Values from experiment

| compound | cell volume [Å³], measured |
|---|---|
| BaCu2Si2O7 (Pnma, Z = 4, diffraction) | 622.2 |
| C2H2Br (P21/c, Z = 8, 173 K, diffraction) | 536 |
| Mn3Al2Si3O12 (Ia-3d, Z = 8, 156 K, diffraction) | 1564 |
| EuClO (P4/nmm, 6 atoms per cell) | 105.2 |